crystal	space group	system	method	result	observed
KIBr$_2$	Pa-3	-	DFT-r2SCAN	density 3.55 g/cm³; cohesive energy 2.24 eV/atom	-
HfWC$_2$	P6$_3$/mmc	-	DFT-PBE	density 14.21 g/cm³; cohesive energy 8.15 eV/atom; states at Fermi level 0.03 per eV per atom	-
Ga$_3$P$_2$N	I-4m2	-	DFT-PBEsol	volume 17 Å³ per atom	-
Sn$_2$TeBr$_2$	R-3m	-	DFT-r2SCAN	mean electron effective mass 0.28 electron masses	-
zinc-blende InP	F-43m	+1.5% biaxial strain in the (111) plane	MACE-MPA-0 (machine-learned potential)	volume 27 Å³ per atom	unstrained InP (F-43m): volume 25.27 Å³/atom (diffraction)
Rb$_2$AgVS$_4$	Fddd	-	r2SCAN+rVV10	density 3.46 g/cm³; energy above competing phases -29 meV/atom; cohesive energy 3.88 eV/atom	-
NaLaTcO$_4$	Aem2	-	DFT-r2SCAN	computed least direct gap 1.92 eV	-
In$_3$GaN$_4$	I-42m	-	DFT-r2SCAN	formation energy -0.2 eV per atom	-
Sc3Zr2S4	P-3m1	-	DFT-r2SCAN	formation energy -1.8 eV per atom	-
CaGaSiH	P3m1	(0001) biaxial strain, ε = +1.5%	MACE-MPA-0 (machine-learned potential)	lowest optical phonon at the zone centre (negative if imaginary) 140.1 cm⁻¹	-
SiC	P-6m2	-1.5% biaxial strain in the (0001) plane, other dimensions held	GFN1-xTB (tight binding)	lowest optical phonon at the zone centre (negative if imaginary) 12.25 cm⁻¹	-
dicalcium germanide	P6$_3$/mmc	-	r2SCAN+rVV10	formation energy -0.7 eV per atom	-
Na2TiO3	Cmc21	-	an optimally tuned hybrid	computed band gap 7.1 eV	-
MnFe$_2$PdB$_2$	Cmm2	-	DFT-PBEsol	net magnetic moment 0.8 μB per atom	-
CeNa<sub>3</sub>F<sub>7</sub>	No. 8	-	DFT-r2SCAN	formation energy -3.5 eV per atom	-
Li$_7$Ba$_2$Au	I4/mmm	-	r2SCAN+rVV10	volume 28 Å³ per atom	-
LiCoNbO4	Imma	-	r2SCAN+U	volume 11 Å³ per atom	-
rock-salt strontium monotelluride	-	pressure: 4 GPa	PBE+D3	volume 33 Å³ per atom	-
KTlTe$_3$	Cc	gap: own, wavelength: 2000, thickness: 500	r2SCAN+rVV10 with independent particles and r2SCAN+rVV10's gap	electronic permittivity by independent particles 13.76	-
CaAu(211) surface	Pm-3m	-	DFT-PBE	surface energy 0.7 J/m²	-
ScInN$_2$	P4/nmm	-	vdW-DF	computed band gap 0.6 eV	-
TlInO$_2$Cl$_2$	P2$_1$/m	-	r2SCAN+rVV10	net magnetic moment 0.0 μB per atom	-
Zr$_3$CdC	Pm-3m	-	DFT-PBEsol	resistivity at 300 K 33 μΩ cm	-
RuWMo$_2$	Fm-3m	-	DFT-PBEsol	volume 15 Å³ per atom	-